{"compound": "CsKPbCl6", "space_group": "P312", "method": "r2SCAN+rVV10", "Pb–Cl nearest-neighbor distance [Å]": 2.55, "K–Cl nearest-neighbor distance [Å]": 3.10, "Cs–Cl nearest-neighbor distance [Å]": 3.42}
{"compound": "C6H17BClN", "space_group": "P21", "method": "HSE06", "calculated bandgap [eV]": 7.22}
{"compound": "rhombohedral Pt₃Cu₂", "space_group": "R3̄m", "system": "P = 20 GPa", "method": "PBEsol", "volume [Å^3/atom]": 12.8}
{"compound": "monoclinic SrTeSe₂", "space_group": "Pm", "method": "r2SCAN and r2SCAN+rVV10", "refractive index n for polarisation along θ = 83° from z, φ = 180° from x": 2.495, "refractive index n for polarisation along θ = 7° from z, φ = 0° from x": 3.534, "refractive index nb (E ∥ b)": 3.899}
{"compound": "monoclinic Cs₂KLa₃Te₆", "space_group": "C2/m", "method": "PET-MAD-S 1.6 (machine-learned potential)", "volume [Å^3/atom]": 42.2}
{"compound": "tetragonal YMn₂Si₂(116) surface", "space_group": "I4/mmm", "method": "r²SCAN", "γ_surf [J m-2]": 1.70}
{"compound": "diopside (CaMgSi2O6)", "space_group": "C2/c", "method": "optB86b-vdW", "lattice parameter a [Å]": 9.793, "unit-cell parameter b [Å]": 8.911, "lattice parameter c [Å]": 5.274, "β [degrees]": 105.74, "observed": "a = 9.747, b = 8.932, c = 5.249 Å (powder XRD, on the paper's own axes)"}
{"compound": "monoclinic Ag₂B₂SeS₃", "space_group": "C2", "system": "Be(B)", "method": "HSE06", "acceptor ionization energy (0/-1) [eV]": 0.18, "transition level ε(0/-1) measured down from the CBM [eV]": 2.56}
{"compound": "monoclinic Sc₃Te₂S₂", "space_group": "C2/m", "method": "r²SCAN", "intraband plasma frequency [eV]": 2.78, "rms electron group velocity at EF [×10⁵ m/s]": 4.91, "product of electrical resistivity ρ and carrier mean free path λ [×10⁻¹⁶ Ω m²]": 31.9, "lowest free-carrier plasma energy [eV]": 2.15, "maximum plasma energy ħω_p [eV]": 3.57, "ρλ product along the best axis [×10⁻¹⁶ Ω m²]": 19.9}
{"compound": "orthorhombic Ba₃InP₃(101) surface", "space_group": "Pnma", "system": "top layer Ba (out of Ba₂P), then BaP (out of Ba₂P) and P", "method": "r2SCAN+rVV10", "Ba surface-atom displacement along the outward normal, referenced to the slab center [Å]": 0.07}
{"compound": "MgGaAlTe4", "space_group": "I-4", "system": "at 300 K", "method": "r2SCAN+rVV10", "frequency ω at which the normalized cumulative κL reaches 50% [cm^-1]": 33, "frequency ω at which the normalized cumulative κL reaches 90% [cm^-1]": 70}
{"compound": "trigonal RbFe(SO₄)₂", "space_group": "P3̄", "system": "T = 300 K", "method": "r2SCAN+U", "κL,a [W/(m·K)]": 2.2, "b-axis lattice thermal conductivity [W/(m·K)]": 2.2, "lattice thermal conductivity along the c axis [W/(m·K)]": 0.77}
{"compound": "monoclinic C₁₂H₁₄AgN₇O₃", "space_group": "C2/c", "method": "HSE06", "calculated bandgap [eV]": 3.18}
{"compound": "orthorhombic Bi₂SeS₂", "space_group": "Immm", "method": "r2SCAN+rVV10", "bismuth electric field gradient (Vzz) [×10²¹ V/m²]": 14.4, "electric field gradient asymmetry η at the bismuth nucleus": 0.01, "modulus of the bismuth nuclear quadrupole coupling e²Qq/h [MHz]": 147, "highest nuclear quadrupole resonance frequency of bismuth [MHz]": 24.5, "selenium electric field gradient (Vzz) [×10²¹ V/m²]": -27.1, "electric field gradient asymmetry η at the selenium nucleus": 0.12}
{"compound": "orthorhombic Cs₂CdCrS₄", "space_group": "Fddd", "method": "r2SCAN+rVV10", "formation energy from the elements [eV per atom]": -1.07}
{"compound": "monoclinic Dy₂W₃O₁₂", "space_group": "C2/c", "method": "r²SCAN", "elastic stiffness constant C11 [GPa]": 159, "elastic stiffness constant C12 [GPa]": 32.9, "elastic stiffness constant C13 [GPa]": 58.9, "elastic stiffness constant C22 [GPa]": 133, "elastic stiffness constant C23 [GPa]": 60.1, "elastic stiffness constant C33 [GPa]": 149}